Computed values

TiP$_{2}$S$_{6}$ (space group Fdd2)
functional: a learned potential, at 300 K with vibrations, on a structure that the potential relaxed and DFT didn't
finite-temperature volume V at 300 K (MLIP, vibrations included): 24.44 Å^3/atom
measured: volume = 24.13 Å³/atom (diffraction)

RhCuAl4 (space group I422)
functional: RPBE
remark: doubtful: it includes the strain energy of another functional's geometry
heat of formation: -0.41 eV/atom

ordered K$_{0.5}$Li$_{2.5}$P (space group R-3m)
functional: DFT-r2SCAN
volume per atom: 17.0 Å^3/atom

δ-Ti$_{3}$Hg
functional: r2SCAN+rVV10
density: 8.03 g/cm³
E$_{hull}$ (compound itself excluded from the hull): 39 meV per atom
E$_{coh}$: 4.00 eV/atom
total DOS at the Fermi energy: 0.60 per eV per atom